Computed values

## Zn$_2$Ga$_3$MoO$_8$ (space group P222$_1$)
r²SCAN results
computed min. direct gap: 0.98 eV

## RuIn$_3$ (space group P4$_2$/mnm), p-type carriers
r2SCAN+SOC results
remark: The undoped crystal's own electrons and holes change the coefficient by 10 μV/K or more up to 10¹⁹ per cm³ at 600 K and up to 10²⁰ at 900 K, and the second set's often at heavier doping and lower temperature too. Those values hang on the gap, and on giving electrons and holes the same relaxation time. HSE06 gives these bands a gap of 0.56 eV
thermopower at 600 K for a doping level of 1e+18 cm⁻³: 262 μV/K
thermopower at 600 K for a doping level of 1e+19 cm⁻³: 354 μV/K
thermopower at 600 K for a doping level of 1e+20 cm⁻³: 230 μV/K
thermopower at 600 K for a doping level of 1e+21 cm⁻³: 99 μV/K

## ScMoN3 (space group Ama2), +4.5% biaxial strain in the (100) plane, other dimensions held
HSE results
frequency of the lowest Γ-point optical mode (negative values denote imaginary frequencies): -137.0 cm^-1

## β-HgS, dilute limit of Mn doping
r2SCAN+rVV10 results
remark: it replaces Hg
E$_{sol}$ at the solubility limit: 0.12 eV
volume change: -9.2 Å³ per solute atom
solute magnetic moment: 4.2 μ_B

## MgCdSn$_4$O$_6$ (space group Pm), (001) plane strained biaxially by -1%
MACE-MPA-0+D3(BJ) (machine-learned potential) results
cell volume per atom: 17.2 Å^3/atom

## Al$_2$SeSCl$_2$ (space group P$\bar{1}$)
MACE-MPA-0+D3(BJ) (machine-learned potential) results
ΔH$_f$: -1.33 eV/atom

## IrO$_2$–SiGe(110) interface
r2SCAN with HSE06 band edges results
remark: this method failed its lab check
Schottky barrier Φ$_n$: 0.34 eV
Schottky barrier Φ$_p$: 0.69 eV

## wurtz-stannite Ag$_2$CdSiS$_4$, silver antisite on the cadmium site (Ag$_{Cd}$)
DD-RSH-CAM results
remark: further charges may be stable
charge-state transition level (0/−1) referenced to the VBM: 0.40 eV
charge-state transition level (0/−1) under the CBM: 2.34 eV

## BaGeSiS$_4$ (space group P2$_1$/m), nitrogen on the sulfur site (N$_{S}$), Wyck. 4f, x/a = 0.29, y/b = 0.5, z/c = 0.59
DD-RSH-CAM results
charge-state transition level (+1/−1) referenced to the VBM: 1.62 eV
charge-state transition level (+1/−1) under the CBM: 2.38 eV

## BaSrMgSe3 (space group Pnma)
r2SCAN+rVV10 results
energy offset between the first and second valence bands: 0.02 eV

## TiP-type ZrAs (space group P63/mmc), (0001) surface, ending in half a plane of As over Zr
r²SCAN results
mean in-plane tensile surface stress: 1.0 N/m

## BaCu$_2$O$_2$ (space group I4$_1$/amd), copper vacancy defect (v$_{Cu}$)
HSE results
remark: further charges may be stable
charge-state transition level (0/−1) referenced to the VBM: 0.48 eV
charge-state transition level (0/−1) under the CBM: 2.10 eV

## anti-Th3P4-type Nd$_4$Bi$_3$
r2SCAN+rVV10 results
g(E$_F$): 0.80 per eV per atom

## InAlAsP (space group P$\bar{4}$m2)
GGA-PBEsol results
remark: doubtful
lattice thermal conductivity in the c direction at 300 K: 12.53 W m-1 K-1

## Li$_3$SmY$_2$Se$_6$ (space group C2/m)
HSE results
remark: 4f levels left out
computed band gap: 2.32 eV

## Fr2AgSbI6 (space group Fm-3m), 121Sb Mössbauer spectrum
r2SCAN+rVV10 results
antimony isomer shift referenced to InSb: -7.81 mm/s
Sb quadrupole coupling constant: 0.00 mm/s

## Y$_5$Sb$_4$As (space group I4/mmm), Mössbauer hyperfine parameters of 121Sb
r2SCAN+rVV10 results
average isomer shift relative to InSb: 1.45 mm/s

## Ag4Sn (space group I4/m), 119Sn Mössbauer spectrum
r²SCAN results
tin isomer shift referenced to SnO$_2$ or CaSnO$_3$: 2.06 mm/s
Sn quadrupole splitting: -0.12 mm/s
EFG V$_{zz}$ (Sn): 1.49 ×10²¹ V/m²
EFG asymmetry parameter η at the Sn site: 0.00

## BaSiH$_6$ (space group Fm$\bar{3}$m)
HSE06+BSE results
binding energy of the first direct exciton: 1.274 eV
BSE refractive index at 589 nm: 1.966

## Pt$_9$InSb$_2$ (space group P4/mmm)
r²SCAN results
electronic density of states N(E$_F$) with SO coupling: 0.35 per eV per atom

## Sr$_2$Rh$_4$GaSb$_3$ (space group P$\bar{4}$m2)
r²SCAN results
shear modulus: 28.7 GPa
modulus of elasticity: 78.8 GPa
ν: 0.37
mass per unit volume: 8.00 g/cm3
bulk modulus: 103 GPa
universal anisotropic index: 1.1

## AgSc$_3$As$_2$Te$_2$ (space group P$\bar{4}$m2), using the AgIn$_3$As$_2$Te$_2$ cell parameters
r²SCAN results
average nearest-neighbor distance ⟨d$_{NN}$⟩: 2.710 Å
average nearest-neighbor distance at the 4-coordinate Sc site: 2.704 Å

## Pt$_6$Zn$_3$Ga (space group P2$_1$/m)
r²SCAN results
g(E$_F$): 0.35 per eV per atom

## LaNiAgP$_2$ (space group P4/nmm)
r²SCAN results
mean Bader basin volume V$_{Bader}$ of La: 20.1 Å3
mean Bader basin volume V$_{Bader}$ of Ni: 11.8 Å3
mean Bader basin volume V$_{Bader}$ of Ag: 17.9 Å3
mean Bader basin volume V$_{Bader}$ of P: 18.9 Å3

## BaPdIO$_6$ (space group C2)
r²SCAN results
m$_e$* (DOS): 5.3 m_e
CB effective density of states at 300 K: 3e+20 per cm³
energy offset of the next same-spin conduction band: 0.20 eV
m$_h$: 18 m_e
valence band DOS mass: 14 m_e
N$_v$ at 300 K: 1.3e+21 per cm³

## MnPtSbO6 (space group Pc)
r2SCAN+U results
effective mass of electrons: 1.50 m_e

## Y$_2$Pd$_4$Ga$_3$ (space group Cmce)
r²SCAN results
ħω_p (intraband, unscreened): 3.55 eV
lowest plasmon frequency: 13.16 eV
plasmonic quality factor −ε$_1$/ε$_2$ at 633 nm: 0.35
percentage of solar radiation absorbed by an opaque slab: 40 %
VLT (10 nm film): 32 %
spectral width of the indefinite-permittivity range: 0.00 eV

## TaNiB$_2$ (space group I4$_1$/amd), (118) facet
r²SCAN results
surface formation energy: 2.80 J/m²

## Li$_3$TaO$_4$ (space group P2/c)
HSE results
computed min. direct gap: 6.32 eV
computed E$_g$ (with SOC): 6.20 eV
computed lowest direct bandgap including spin-orbit interaction: 6.29 eV
observed: Li3TaO4 (alloy, Fm-3m): smallest direct gap = 4.95 eV (diffuse reflectance), band gap = 4.65 eV

## non-crystalline Al$_{50}$N$_{50}$, phosphorus on the aluminum site (P$_{Al}$), averaged across sites, E$_F$ - E$_{VBM}$ = 0 eV, reservoirs: black P and cubic close-packed Al
r²SCAN results
remark: the same calculation in HSE06 failed its lab check in oxides; a learned potential made the glass
formation energy for q = +2: 0.92 eV
formation energy for q = +1: 2.37 eV
formation energy for q = 0: 3.19 eV
formation energy for q = -1: 5.65 eV

## LaAlP2O6 (space group R-3m), on the lattice of LaAlB2O6
r²SCAN results
remark: doubtful
effective mass of electrons: 7.04 m_e

## RuMn$_3$Ag$_2$ (space group Pm)
GGA-PBEsol results
magnetic moment per atom: 0.55 μ_B/atom